LuWO4 (P2/c) | r2SCAN+U | T_CW: -13 K
Na5CrCl8 (Cmmm, No. 65) | r2SCAN+U+rVV10 | T_CW: 0.084 K
NaGdS2 (sodium gadolinium sulfide) (R-3m, No. 166) | r²SCAN | T_CW: -11 K; vs measured: Curie-Weiss temperature = -1.9 K (from the magnetic susceptibility, on a powder)
VZn3 (R-3m, No. 166) | r²SCAN | T_CW: -1380 K
Ac2ScMoO6 (P21/c, No. 14) | r2SCAN+U | T_CW: -55 K
Sc3Co2Ru (P4/mmm, No. 123) | r²SCAN | T_CW: 432 K
SrCaCoN2 (C2/m, No. 12) | r²SCAN | T_CW: -810 K
PdAlF6 (P-1) | r²SCAN | T_CW: -0.97 K
BaV3O8 (P-1, No. 2) | r2SCAN+U | T_CW: 8.6 K; vs measured: BaV3O8 (P21/m): Curie-Weiss temperature = -26 K (from the magnetic susceptibility, on a polycrystal)
Ti6ZnBi (P-6m2, No. 187) | r²SCAN | T_CW: -270 K
GaVO3 (P21/m, No. 11) | r²SCAN | T_CW: -241 K
Sr2MnNbO6 (I4/m, No. 87) | r2SCAN+U | T_CW: -37 K
Cs3MnO3 (P-1, No. 2) | r²SCAN | T_CW: -170 K
CuPd2PtO6 (Cmmm) | r²SCAN | T_CW: 52 K
ReTe2Cl12 (P-1) | r2SCAN+rVV10 | T_CW: -51 K